According to r2SCAN, orthorhombic Al4 Ba7 Sn9 (space group Fmm2) has a volume of 34.4 Å³ per atom. At the r2SCAN level, tetragonal Au1 C2 Rb1 (space group P4/mmm) shows a volume of 26.2 Å³ per atom. According to r2SCAN, zinc-blende cadmium(II) sulfide has a volume of 25.4 Å³ per atom. Measurements on it find a volume of 24.81 Å³/atom (diffraction). At the HSE06 level, rhombohedral MgHfO3 (magnesium hafnate) (space group R-3) shows a volume of 11.5 Å³ per atom. According to HISS, orthorhombic As1 O8 Sc2 Ta1 (space group Cmmm) has a volume of 11.0 Å³ per atom. According to PET-OMAD-S (machine-learned potential), cubic Ir1 Ta3 (space group Pm-3n) has a volume of 16.7 Å³ per atom. At the r2SCAN+rVV10 level, monoclinic Co5 Ge5 Hf3 Li3 Ta2 (space group C2) shows a volume of 13.8 Å³ per atom. At the r2SCAN level, Cs2SnP4O13 (space group P-1) shows a volume of 16.4 Å³ per atom. At the r2SCAN level, monoclinic Bi1 K2 Sn1 (space group P2_1/m) shows a volume of 37.8 Å³ per atom. At the PBEsol level, LiFeP (space group P4/nmm) shows a volume of 12.9 Å³ per atom. At the MS1 level, TiSiO4 (space group I41/a) shows a volume of 8.9 Å³ per atom. According to r2SCAN, hexagonal As1 C2 Cr4 Zn1 (space group P-6m2) has a volume of 12.0 Å³ per atom.